CoH5SeClO5 (Pnma, Z = 8, 293 K, diffraction) | measured | unit cell volume 1186 Å³